Crystal; Space group; Case; Functional; Remark; Magnetic moment per atom [Bohr magnetons per atom]; experiment
Be₇BP₃; R3m, #160; -; r2SCAN; -; 0.0; -
LiAgMn2Zr2S8; Imm2; -; B1WC; not the ground state; 0.6; -
NiAg₄Te₄; Pca2₁, #29; -; r²SCAN+rVV10; -; 0.0; -
Al₃CuCsSi; P4/nmm, #129; -; r²SCAN+rVV10; -; 0.0; -
Pu₃PbK₃Se₈; R-3m, #166; -; r²SCAN+rVV10; -; 0.9; -
NpTlH₂Cl₈; P-1, #2; -; r²SCAN+rVV10; -; 0.0; -
Fe₂K₆O₅; Cm, #8; +1.6% uniaxial deformation along [001]; PBEsol; -; 0.0; -
Sr2YCrO5; P-421m; -; r²SCAN+U; -; 0.0; -
CrNiRb₂Se₄; Fddd, #70; -; r²SCAN+rVV10; -; 0.0; -
AgCoBa₂N; P4/mmm, #123; -; r2SCAN; -; 0.0; -
Ru₂Sc; Fd-3m, #227; -; r2SCAN; the magnetic order is undecided; 0.1; -
InAu₂Ti₃; P4/mmm, #123; -; PBEsol; doubtful; 0.1; -
C₇H₅FN₃S₄; P-42₁m, #113; -; r²SCAN+rVV10; -; 0.1; -
ordered GaSn₀.₅Ge₂.₅; P-42m, #111; -; r2SCAN; -; 0.0; -
awaruite (Ni₃Fe); -; -; r2SCAN; -; 1.3; saturation moment per atom 1.183 μB (magnetic induction)
NbWB; Cmcm; -; PBEsol; -; 0.0; -